{"formula": "ScCr2B4", "sg": "Immm", "xc": "DFT-r2SCAN", "cell volume per atom [A^3/atom]": 9.4}
{"formula": "Ag2AuF3", "sg": "C2/m", "xc": "DFT-r2SCAN", "remark": "has imaginary modes", "most negative vibrational frequency of the lattice [1/cm]": -71}
{"formula": "CaScGe", "sg": "P4/nmm", "xc": "DFT-r2SCAN", "R at λ = 450 nm [%]": 44, "R at λ = 550 nm [%]": 42, "R at λ = 633 nm [%]": 47, "R at λ = 650 nm [%]": 46}
{"formula": "silver gallium sulfide", "sg": "Pna2_1", "experimental value": "AgGaS2 (I-42d): electronic permittivity = 5.7 (optical reflectivity), size of the birefringence = 0.054 (ne < no); AgGaS2 (chalcopyrite, I-42d): refractive index = 2.4 (mid-infrared)", "xc": "r2SCAN shifted to the HSE06 gap", "refractive index in the long-wavelength limit": 2.41, "electronic part of the relative permittivity (ε_el)": 5.83, "n at 589 nm": 2.57, "Δn (long-wavelength limit)": 0.039, "Δn(589 nm)": 0.038, "direct-transition absorption onset at α = 1 × 10⁴ cm⁻¹ [eV]": 2.49}
{"formula": "Tl10Hg3Cl16", "sg": "I4/m", "xc": "r2SCAN+rVV10", "K/μ": 2.93, "longitudinal acoustic velocity [km/s]": 2.25, "shear sound velocity [km/s]": 1.09, "mean acoustic wave velocity [km/s]": 1.22, "characteristic Debye temperature Θ [K]": 120, "minimum lattice thermal conductivity [W/m-K]": 0.27}
{"formula": "TaMn2Al5", "sg": "I4/mmm", "xc": "DFT-r2SCAN", "bulk modulus B_0 [GPa]": 111}
{"formula": "Ti2Mo2N3", "sg": "I4/mmm", "case": "spin-orbit: if heavy", "xc": "r2SCAN with the coupling to phonons", "Sommerfeld coefficient γ (r2SCAN, SOC-corrected where applicable) [mJ/(mol K²)]": 9.88}
{"formula": "Cu2GeTe1.467S1.533", "sg": "Imm2", "case": "random substitutional alloy", "xc": "r2SCAN+rVV10", "mean Cu–Te NN distance [Å]": 2.55, "mean Cu–S NN distance [Å]": 2.30, "mean Ge–Te NN distance [Å]": 2.62, "mean Ge–S NN distance [Å]": 2.33}